Calculated properties

Compound	Space group	Method	Volume at 300 K with vibrations by r2SCAN [Å³ per atom]	observed
BeSiO3	Ibam	r2SCAN, at 300 K with vibrations	10.65	-
cubic magnesium chromium oxide MgCr2O4	Fd-3m	r2SCAN, at 300 K with vibrations	10.43	volume 10.33 Å³/atom (diffraction)
hexagonal palladium silicide Pd2Si	P-62m	r2SCAN, at 300 K with vibrations	14.32	volume 13.94 Å³/atom (diffraction)
β-ZrSi	Cmcm	r2SCAN, at 300 K with vibrations	17.77	volume 17.49 Å³/atom (diffraction)